| Compound | Space group | Case | Method | Remark | Result | measured |
|---|---|---|---|---|---|---|
| monoclinic Au2(Se2O5)(SeO3)2 | C2/c | Cu at an interstitial site (Cu_i) | r2SCAN with HSE06 band edges | further charges may be stable | zero-phonon transition energy for electron capture by the q = +2 defect 2.00 eV; relaxation energy for electron capture in charge state +2 0.58 eV; average phonon energy for electron capture in charge state +2 40 meV; Eem (radiative e⁻ capture, initial charge +2) 1.43 eV; emission FWHM at room temperature for electron capture in charge state +2 0.44 eV | - |
| half-Heusler NiZnSb | - | dilute limit of Cu doping | DFT-r2SCAN | it replaces Ni; with a chemical potential of -0.53 eV for the replaced atom | solution energy referenced to the solute's elemental chemical potential -0.01 eV | - |
| cubic MgCu6O8 | Fm-3m | neutral Mg self-interstitial (Mg_i), calculated in a cell of 30 atoms | DFT-HSE06 | - | density of electronic states g(E) within roughly 0.4 eV on either side of the Fermi level 0.294 states/eV per atom | - |
| Heusler Rh2MnGe | - | - | DFT-r2SCAN | - | elastic constant C11 255 GPa; elastic constant C12 185 GPa; elastic constant C44 99.6 GPa | - |
| Fm-3m Rb2Se(110) on Fdd2 Ag2O3(110) | - | - | r2SCAN+rVV10 | - | ideal work of separation 1.45 J/m2; shortest interatomic distance across the interface 1.80 Å; interface dipole barrier -3.73 eV | - |
| orthorhombic Ni3Te2 | Ibam | - | DFT-r2SCAN | - | average volume per atom 16.5 A^3/atom | Ni3Te2 (P21/m): volume 17.41 Å³/atom (diffraction) |
| Ruddlesden-Popper Sr2MnO4 | - | - | r2SCAN+U | - | lattice vibrational free energy at 50 K 59 meV/atom; lattice vibrational free energy at 100 K 57 meV/atom; lattice vibrational free energy at 200 K 48 meV/atom; lattice vibrational free energy at 298 K 30 meV/atom; lattice vibrational free energy at 600 K -61 meV/atom; lattice vibrational free energy at 1000 K -239 meV/atom | - |
| monoclinic C18H16BNO4 | Cc | - | r2SCAN+rVV10 shifted to the HSE06 gap | - | long-wavelength index of refraction 1.76; ion-clamped dielectric constant 3.11; refractive index n (λ = 589 nm) 1.81; long-wavelength Δn 0.215; birefringence Δn at 589 nm 0.241; νd 20 | - |